DFT results

Sc4Pd3Ag (space group No. 123); r²SCAN; R at λ = 450 nm: 22 %; R at λ = 550 nm: 39 %; R at λ = 633 nm: 56 %; R at λ = 650 nm: 60 %
Li2MgZrO4 (space group No. 119); HSE06; theoretical min. direct gap: 4.99 eV; bandgap calculated with spin–orbit coupling (SOC): 4.77 eV; ρ: 4.06 g/cm³; E_compound − E_competing phases: 22 meV/atom
KSnI2Br (space group No. 11); r²SCAN+rVV10; NN Sn–Br separation: 2.70 Å; NN Sn–I separation: 3.03 Å; NN K–Br separation: 3.25 Å
Sr4CrRe2O12 (space group No. 166); r²SCAN+U; V_zz at the Cr nucleus: -0.02 ×10²¹ V/m²; V_zz at the Re nucleus: 1.94 ×10²¹ V/m²; asymmetry parameter of the electric field gradient at Re: 0.00; Re quadrupolar coupling constant C_Q (absolute value): 91.1 MHz; maximum rhenium nuclear quadrupole resonance (NQR) frequency: 27.3 MHz
Al3GaS4Te2 (space group No. 8); WC; formation energy from the elements: -0.79 eV per atom
Ca2Ag2IrO6 (space group No. 12); r²SCAN shifted to the HSE06 gap; theoretical absorption onset energy minus bandgap: 0.15 eV; E_onset (direct absorption, α = 10/μm): 2.03 eV; α at 589 nm (direct transitions only): 15 per μm; theoretical maximum power conversion efficiency of a 0.5 μm thick solar cell from direct absorption: 28.6 %
dimanganese arsenide (space group No. 129); r²SCAN; imaginary part of the interband dielectric function at 0.5 eV: 13; imaginary part of the interband dielectric function at 0.75 eV: 15; imaginary part of the interband dielectric function at 1 eV: 16; imaginary part of the interband dielectric function at 1.25 eV: 22; imaginary part of the interband dielectric function at 1.5 eV: 18; imaginary part of the interband dielectric function at 2 eV: 16
Ba3SnBr2 (space group No. 71); r²SCAN+rVV10; formation energy from the elements: -1.64 eV per atom
gittinsite (CaZrSi2O7); r²SCAN+rVV10; average volume per atom: 12.3 Å3/atom [observed: volume = 12.38 Å³/atom (diffraction)]
AgAuSn (space group No. 216); AM05 (remark: without LO-TO splitting); highest phonon wavenumber at q = 0 (without LO–TO splitting): 153 cm⁻¹
BaSi6ON8 (space group No. 44); r²SCAN shifted to the HSE06 gap; refractive index in the long-wavelength limit: 1.95; high-frequency relative permittivity: 3.79; real part of the complex refractive index at 589 nm: 1.98; birefringence in the long-wavelength limit: 0.012; birefringence value (Δn) at λ = 589 nm: 0.012; reciprocal dispersive power: 46
NiVSbO6 (space group No. 163); r²SCAN+U; V_zz at the O nucleus: -6.23 ×10²¹ V/m²; asymmetry parameter of the electric field gradient at O: 0.76; O quadrupolar coupling constant C_Q (absolute value): 3.85 MHz; maximum oxygen nuclear quadrupole resonance (NQR) frequency: 1.06 MHz
BaBi2B4O10 (space group No. 14), N at the O position, atomic position 4e: 0.13, 0.66, 0.4; r²SCAN with HSE06 band edges (remark: further charges may be stable); charge-state transition level (0/1-) referenced to the VBM: 1.82 eV; charge-state transition level (0/1-) under the CBM: 2.88 eV
Ba5Ca (space group No. 38); GGA-PBEsol; average volume per atom: 54.4 Å3/atom
Sc4B3C4 (space group No. 65); r²SCAN; CIELAB lightness: 64; CIELAB a*: 2; b*: 3; CIELAB chroma C*: 3
C9H12CuN4O6 (space group No. 2); r²SCAN+rVV10; ⟨q_Bader⟩(Cu): 1.19 e; ⟨q_Bader⟩(C): 0.87 e; ⟨q_Bader⟩(O): -1.24 e; ⟨q_Bader⟩(N): -1.32 e; ⟨q_Bader⟩(H): 0.31 e
ordered In0.4Al0.6Sb (space group No. 44); r²SCAN; lowest optical-branch frequency at the BZ center (negative for an imaginary mode): 41.52 cm⁻¹; average κ_L at 300 K: 15.30 W/mK; isotropic average of the lattice thermal conductivity tensor at 300 K in the absence of isotopic disorder: 15.43 W/mK
Y2CoNiSe6 (space group No. 148); GGA-PBEsol; DOS near E_F (about ±0.4 eV): 0.545 states/eV per atom; Voigt–Reuss–Hill shear modulus: 30.67 GPa; isotropic Young's modulus in the Voigt–Reuss–Hill (VRH) scheme: 83.12 GPa; C11: 171.7 GPa; C12: 87.77 GPa; C13: 71.15 GPa
Rb3Li2UCl9 (space group No. 164); r²SCAN+U; volume magnetization μ_0M: 0.055 T
Cu2MnAl Heusler alloy; optB88-vdW; formation energy from the elements: -0.12 eV per atom
FrScF4 (space group No. 63); r²SCAN; distance to the convex hull: 4 meV/atom; ρ: 4.70 g/cm³; energy of formation including the spin-orbit interaction: -3.856 eV per atom
NbAu(110) (space group No. 123), slab thickness = 10.0 Å; mBEEF (remark: doubtful: it includes the strain energy of another functional's geometry); γ_surf: 1.75 J/m^2
samarium oxychloride (space group No. 129); r²SCAN; K/μ: 2.09; longitudinal sound velocity: 4.74 km/s; transverse speed of sound: 2.56 km/s; Debye velocity: 2.86 km/s; characteristic Debye temperature Θ: 325 K; amorphous limit of the lattice thermal conductivity: 0.80 W/mK
Y2Pt4CuGe3 (space group No. 115); r²SCAN; free-carrier plasma frequency: 4.28 eV; root-mean-square Fermi velocity: 5.19 ×10⁵ m/s; product of resistivity and mean free path: 14.8 ×10⁻¹⁶ Ω m²; minimum plasma frequency: 3.18 eV; highest plasma frequency ω_p in any direction: 4.74 eV; best-axis ρλ: 11.7 ×10⁻¹⁶ Ω m²